{"formula": "epsilon-HfH2", "xc": "r2SCAN", "mean atomic volume [Å³/atom]": 8.6, "measured": "volume = 8.77 Å³/atom (diffraction)"}